Computed values

tetragonal VIr / r2SCAN / maximum sphere-projected spin moment: 0.67 μ_B
hexagonal Cs3Fe2F9 [P6_3/mmc, hexagonal] / r2SCAN+U / maximum sphere-projected spin moment: 3.99 μ_B / ΔE (lowest non-altermagnetic order minus lowest altermagnetic order): -2.7 meV per magnetic atom
hexagonal GdMgGa [P-62m, hexagonal] / r2SCAN / maximum sphere-projected spin moment: 7.20 μ_B
monoclinic K3Na2RhF9 [C2/m, monoclinic] / r2SCAN / maximum sphere-projected spin moment: 0.58 μ_B
tetragonal SrFeRhGe2 [I-4m2, tetragonal] / r2SCAN / maximum sphere-projected spin moment: 2.65 μ_B
tetragonal MgCr2Pd9 [P4/mmm, tetragonal] / r2SCAN / maximum sphere-projected spin moment: 3.41 μ_B
orthorhombic CrGeON [Pmc2_1, orthorhombic] / r2SCAN / maximum sphere-projected spin moment: 3.02 μ_B / ΔE (lowest non-altermagnetic order minus lowest altermagnetic order): -120 meV per magnetic atom
rhombohedral HgIrF6 [R-3, rhombohedral] / r2SCAN / maximum sphere-projected spin moment: 0.52 μ_B
triclinic Ag5Pd2F12 [P-1, triclinic] / r2SCAN / maximum sphere-projected spin moment: 0.64 μ_B
orthorhombic LiMnO2 / r2SCAN+U / maximum sphere-projected spin moment: 3.27 μ_B; vs expt.: ordered moment 3.69 μB (for Mn, at 11 K, by neutron diffraction, on a powder)
monoclinic HgOsCl6 [C2/c, monoclinic] / r2SCAN+rVV10 / maximum sphere-projected spin moment: 1.12 μ_B / ΔE (lowest non-altermagnetic order minus lowest altermagnetic order): -5.2 meV per magnetic atom
orthorhombic Sr5Co [Pnma, orthorhombic] / r2SCAN / maximum sphere-projected spin moment: 1.96 μ_B / ΔE (lowest non-altermagnetic order minus lowest altermagnetic order): -54 meV per magnetic atom
triclinic NiTa2Te2O10 [P-1, triclinic] / r2SCAN+U / maximum sphere-projected spin moment: 1.72 μ_B
monoclinic TaV2Pd8 [C2/m, monoclinic] / r2SCAN / maximum sphere-projected spin moment: 1.77 μ_B
tetragonal Ti2AuAl [P4/mmm, tetragonal] / r2SCAN / maximum sphere-projected spin moment: 0.75 μ_B
trigonal BaV2F6 [P-31m, trigonal] / r2SCAN+U / maximum sphere-projected spin moment: 2.28 μ_B
tetragonal ZrAu2 [I4/mmm, tetragonal] / r2SCAN / maximum sphere-projected spin moment: 0.22 μ_B
AgFeBrCl3 [P1] / r2SCAN+U+rVV10 / maximum sphere-projected spin moment: 3.86 μ_B
SrMg2CoGa [P4/mmm] / r2SCAN / maximum sphere-projected spin moment: 1.16 μ_B
β-Cu2As2O7 / r2SCAN / maximum sphere-projected spin moment: 0.69 μ_B
tetragonal YMn2Si2C [P4/mmm, tetragonal] / r2SCAN / maximum sphere-projected spin moment: 2.21 μ_B / ΔE (lowest non-altermagnetic order minus lowest altermagnetic order): -115 meV per magnetic atom
orthorhombic C4H6FeO6 [P2_12_12_1, orthorhombic] / r2SCAN+U+rVV10 / maximum sphere-projected spin moment: 3.45 μ_B / mean spin splitting ⟨ΔE_s⟩ of the filled bands (topmost 1 eV): 0.000 eV / average spin splitting in the lowest 1 eV of unoccupied states: 0.004 eV / ΔE (lowest non-altermagnetic order minus lowest altermagnetic order): 0.1 meV per magnetic atom
tetragonal SrMnRuP2 [I-4m2, tetragonal] / r2SCAN / maximum sphere-projected spin moment: 2.98 μ_B
tetragonal La5Fe2Au [I4/mcm, tetragonal] / r2SCAN / maximum sphere-projected spin moment: 2.58 μ_B / mean spin splitting ⟨ΔE_s⟩ of the filled bands (topmost 1 eV): 0.061 eV / average spin splitting in the lowest 1 eV of unoccupied states: 0.056 eV / maximum current spin polarization: 8 % / ΔE (lowest non-altermagnetic order minus lowest altermagnetic order): 27 meV per magnetic atom
MnSc3O7 [P21] / r2SCAN+U / maximum sphere-projected spin moment: 2.55 μ_B
monoclinic Sr3NbV2O9 [P2, monoclinic] / r2SCAN+U / maximum sphere-projected spin moment: 1.29 μ_B / ΔE (lowest non-altermagnetic order minus lowest altermagnetic order): -108 meV per magnetic atom
monoclinic V3OF11 [P2_1, monoclinic] / r2SCAN+U+rVV10 / maximum sphere-projected spin moment: 0.75 μ_B / mean spin splitting ⟨ΔE_s⟩ of the filled bands (topmost 1 eV): 0.027 eV / average spin splitting in the lowest 1 eV of unoccupied states: 0.023 eV
Ti3Co2Ga4 [C2/m] / r2SCAN / maximum sphere-projected spin moment: 1.05 μ_B
tetragonal NiRh6Ir [P4/mmm, tetragonal] / r2SCAN / maximum sphere-projected spin moment: 0.90 μ_B
monoclinic Na2Fe(SO4)F3 [P2_1/m, monoclinic] / r2SCAN+U / maximum sphere-projected spin moment: 4.03 μ_B / mean spin splitting ⟨ΔE_s⟩ of the filled bands (topmost 1 eV): 0.026 eV / average spin splitting in the lowest 1 eV of unoccupied states: 0.00 eV / ΔE (lowest non-altermagnetic order minus lowest altermagnetic order): -0.2 meV per magnetic atom
ZrTi2Zn9 [R-3m] / r2SCAN / maximum sphere-projected spin moment: 0.99 μ_B
monoclinic Ba2Ni3F10 [C2/m, monoclinic] / r2SCAN+U / maximum sphere-projected spin moment: 1.74 μ_B